Simulation summary

r²SCAN gives Ce1 Li1 Ni4 [F-43m, no. 216] a calculated band gap of 0.00 eV. HSE predicts that P1 S4 Sc1 [C2/c, no. 15] has a calculated band gap of 3.04 eV. HSE gives Al8P5Bi3 [Amm2] a calculated band gap of 0.73 eV. r²SCAN+U gives As1 Ni1 O3 [P1, no. 1] a calculated band gap of 3.16 eV. DSH gives C [C2/m] a calculated band gap of 5.19 eV. In experiments on C (diamond, Fd-3m), the band gap is 5.5 eV (bulk). HSE gives Cl6 Na2 Np1 Rb1 [R3, no. 146] a calculated band gap of 3.85 eV. HSE gives Rb1 Sb1 Zn1 [P4/nmm, no. 129] a calculated band gap of 0.00 eV. HSE predicts that Bi2 La4 Mn2 O4 Te1 [I4/mmm, no. 139] has a calculated band gap of 1.03 eV. AM05 gives Ba2ZnTe2F2 [P-4m2] (+3.38% shear strain between [001] and [100]) a calculated band gap of 1.49 eV. HSE gives Ir1 Mn1 O6 Pt1 [P-31c, no. 163] a calculated band gap of 0.00 eV. HSE gives K3NpO4(OH)2·2H2O [P21/c, no. 14] a calculated band gap of 3.71 eV. r²SCAN gives C3 Cr4 Nb2 [Pnma, no. 62] a calculated band gap of 0.00 eV. HSE06+D3(BJ) gives S1 Te1 Ti1 [P3m1, no. 156] (+3.6% (0001) biaxial strain) a calculated band gap of 0.25 eV. rSCAN gives B2 RuAl (-0.5% (110) biaxial strain) a calculated band gap of 0.00 eV. In the lab, unstrained RuAl (Pm-3m) shows a band gap of 0 eV (metallic, no gap). HSE predicts that Ca1 Cr1 Cu1 Te3 [P21/m, no. 11] has a calculated band gap of 0.47 eV. HSE predicts that Al1 Ga1 In4 N4 Sb2 [P1, no. 1] has a calculated band gap of 0.00 eV. r²SCAN+rVV10 gives K3 Nd2 Se6 Sm1 [C2/m, no. 12] (remark: 4f levels left out) a calculated band gap of 2.16 eV. r²SCAN+rVV10 predicts that Cs3NaS2 [P21/m] has a calculated band gap of 2.96 eV. HSEsol predicts that Al1 Au1 Ca1 Mg1 [Cmc21, no. 36] has a calculated band gap of 0.00 eV. HSE predicts that Br3 Cl1 Na4 [Amm2, no. 38] has a calculated band gap of 5.34 eV. r²SCAN gives Er1 K3 O6 Y2 [C2/m, no. 12] (remark: 4f levels left out) a calculated band gap of 4.56 eV. CAM-B3LYP predicts that Cl6 In1 K4 Tl1 [C2/m, no. 12] ((010) plane strained biaxially by +1.5%, remaining dimensions unchanged) has a calculated band gap of 7.07 eV. HSE predicts that Ba3 Ce1 Mn1 S6 [R-3c, no. 167] has a calculated band gap of 1.10 eV. HSE gives C8H16Cl2N2OPtS [P-1, no. 2] a calculated band gap of 4.19 eV. HSE predicts that LuNa2GaS4 [I-4] has a calculated band gap of 4.21 eV. HSE gives Na2CrSb2S6 [C2/m] a calculated band gap of 0.00 eV. r²SCAN gives In9 Sr1 Zn3 [C2/m, no. 12] a calculated band gap of 0.00 eV. HSE predicts that Co2GeS4 [Fd-3m] has a calculated band gap of 0.00 eV. HSE predicts that the (110) surface of Ta4Rh5In [P4/mmm] (8.1 Å film) has a calculated band gap of 0.00 eV. HSE gives Bi1 Li2 Te3 [P-1, no. 2] a calculated band gap of 0.53 eV. HSE gives monoclinic GaTe a calculated band gap of 1.68 eV. Experiment gives it a band gap of 1.66 eV (298 K). HSE gives C28H30N4O14S2 [P-1, no. 2] a calculated band gap of 4.23 eV.